Calculated properties

When ordered V5Ge1.5Si1.5 [Fmm2, no. 42] is calculated with r2SCAN meta-GGA, the logarithmic derivative of the magnetic moment with respect to volume is 14.0 and the bulk modulus is 153 GPa.
When La2MgO2Se2 [Ibam, no. 72] is calculated with an estimate of Ce³⁺'s light (r²SCAN+U ΔSCF and a learned potential's force constants), the estimated Ce³⁺ Stokes shift is 0.43 eV and the estimated bandwidth of each component of the Ce³⁺ emission doublet at 300 K is 267 meV.
We ran r2SCAN meta-GGA on SrPd6Ga12 [R-3m] and found that its average imaginary part of the interband relative permittivity (800–2500 nm) is 53.
When NaAcOsO6 [P312, no. 149] is calculated with r2SCAN meta-GGA, the basal-plane hole effective mass is 17 m₀ and the effective mass of holes in the c direction is 2.7 m₀.
We ran MACE-MPA-0 (machine-learned potential) on anti-Ruddlesden–Popper Ca4Bi2O and found that its average volume per atom is 27 Å³ per atom.
When VSb2Se7 [P-1, no. 2] is calculated with r²SCAN+rVV10, the largest site-resolved magnetic moment is 1.18 Bohr magnetons, the net magnetization is 0.00 T and the energetic preference for ferromagnetism over the lowest-lying alternative ordering is -115 meV per magnetic atom.
When C18H7F5 [C2/c] is calculated with r²SCAN+rVV10, the mh* (9° from c) is 23 m₀.
When MoPd5 [Cmmm, no. 65] is calculated with r2SCAN meta-GGA, the logarithmic derivative of the magnetic moment with respect to volume is 6.11 and the bulk modulus is 198 GPa.
When Sr4HgF10 [I4/m, no. 87] is calculated with r2SCAN meta-GGA, the Hg 5d PDOS per atom integrated over occupied states is 10, the VBM-referenced center of mass of the occupied Hg 5d partial DOS is -3.09 eV, the F 2p PDOS per atom integrated over occupied states is 5.8 and the VBM-referenced center of mass of the occupied F 2p partial DOS is -1.34 eV.
We ran r²SCAN+U shifted to the HSE06 gap on FrTiVF6 [Imma, no. 74] and found that its calculated optical absorption onset relative to Eg is 0.25 eV, its direct-transition absorption onset at α = 10 × 10⁴ cm⁻¹ is 2.23 eV, its direct-transition absorption coefficient α(589 nm) is 4.7 per μm and its limiting efficiency of a 0.5-micrometre-thick solar cell based on the direct absorption spectrum is 16.3 %.
We ran HSE06 hybrid DFT on SrLaTa2O3N3 [P1] and found that its high-frequency dielectric constant is 6.56, its index of refraction (n) is 2.56, its birefringence magnitude is 0.309, its normal-incidence reflectance below the band gap is 0.192 and its electronic contribution to the polarizability is 20.5 Å³ per formula unit.
We ran r²SCAN+rVV10 on KLiTcCl6 [P-31c, no. 163] and found that its minimum technetium–chlorine bond distance d_min is 2.36 angstrom, its minimum lithium–chlorine bond distance d_min is 2.53 angstrom and its minimum potassium–chlorine bond distance d_min is 3.07 angstrom.
When Ba2Bi2O5 [P4/mmm, no. 123] is calculated with r²SCAN + SOC (remark: The undoped crystal's own electrons and holes change the coefficient by 10 μV/K or more up to 10²⁰ per cm³ at 300 K, up to 10²⁰ at 600 K and up to 10²⁰ at 900 K, and the second set's often at heavier doping and lower temperature too. Those values, of which some even have their sign reversed, hang on the overlap, and on giving electrons and holes the same relaxation time. r2SCAN can close a real gap. HSE06 gives these bands no gap), the relaxation-time-normalized electrical conductivity of the undoped crystal at 300 K is 40 ×10¹⁸ per Ω m s, the relaxation-time-normalized electrical conductivity of the undoped crystal at 600 K is 41 ×10¹⁸ per Ω m s and the relaxation-time-normalized electrical conductivity of the undoped crystal at 900 K is 43 ×10¹⁸ per Ω m s.
We ran r2SCAN meta-GGA on Pt2ZnAl2 [P-3m1, no. 164] and found that its ħω_p is 6.61 eV, its r.m.s. Fermi speed is 9.61 ×10⁵ m/s, its ρ·λ is 11.2 ×10⁻¹⁶ Ω m², its smallest intraband plasma frequency is 5.50 eV, its maximum Drude plasma frequency is 7.09 eV and its ρ0λ along the best axis is 9.82 ×10⁻¹⁶ Ω m².
When Pt3Pd3Ag3InGa2 [Cmm2, no. 35] is calculated with r2SCAN meta-GGA, the isotropic aggregate VP is 4.068 km/s, the transverse elastic wave velocity in the polycrystal is 1.880 km/s and the θD from elastic constants is 251.2 K.
We ran HSE06 hybrid DFT on Ni6S5 [Cmc2_1, no. 36] and found that its calculated Eg is 0.6 eV.
When RaCu2O4 [I4_1/a, no. 88] is calculated with HSE06 hybrid DFT, the calculated Eg is 2.1 eV.
When orthorhombic Zn2SnO4(010) [spinel (110)] covered by orthorhombic Al4CO4(010) is calculated with r²SCAN+rVV10, the W_sep is 1.89 J m⁻², the shortest nearest-neighbour distance across the interface is 1.78 angstrom and the interface dipole potential is 1.57 eV.
We ran r2SCAN meta-GGA on Ba2SrTi2O7 [I4/mmm, no. 139] and found that its Ba 5p PDOS per atom integrated over occupied states is 5.9, its VBM-referenced center of mass of the occupied Ba 5p partial DOS is -10.58 eV, its Ti 3d PDOS per atom integrated over occupied states is 2.0, its VBM-referenced center of mass of the occupied Ti 3d partial DOS is -2.95 eV, its O 2p PDOS per atom integrated over occupied states is 5.1 and its VBM-referenced center of mass of the occupied O 2p partial DOS is -1.87 eV.
When the (11-20) facet of LaCoPoO6 [P312, no. 149] (slab thickness = 5.2 Å) is calculated with DFT (PBEsol), the largest local spin magnetic moment μ_spin is 1.145 Bohr magnetons.
We ran HSE06 hybrid DFT on K2PbPuSe4 [P2/m, no. 10] and found that its calculated Eg is 0.7 eV.
We ran r2SCAN meta-GGA on Ta2V3Pt [P6_3/mmc, no. 194] and found that its EFG tensor eigenvalue Vzz for Ta is -3.04 ×10²¹ V/m², its asymmetry parameter of the electric field gradient at Ta is 0.00, its magnitude of the Ta quadrupole coupling constant is 233 MHz, its highest zero-field quadrupole resonance frequency of the Ta nuclei is 49.9 MHz, its EFG tensor eigenvalue Vzz for V is -2.39 ×10²¹ V/m² and its asymmetry parameter of the electric field gradient at V is 0.16.
We ran HSE06 hybrid DFT on C4H4O4N2 [P21/c] and found that its high-frequency dielectric constant is 3.10, its index of refraction (n) is 1.76, its birefringence magnitude is 0.627, its normal-incidence reflectance below the band gap is 0.076 and its electronic contribution to the polarizability is 13.6 Å³ per formula unit.
We ran r2SCAN meta-GGA on Ba2Sr(BO3)2 [R-3m, no. 166] (T = 300 K) and found that its ω at 50% κph accumulation (100 nm grains) is 62 1/cm and its ω at 90% κph accumulation (100 nm grains) is 202 1/cm.